Experiments find that PtSb (P63/mmc, 4 atoms per cell) has a volume of the conventional unit cell of 81.06 Å³.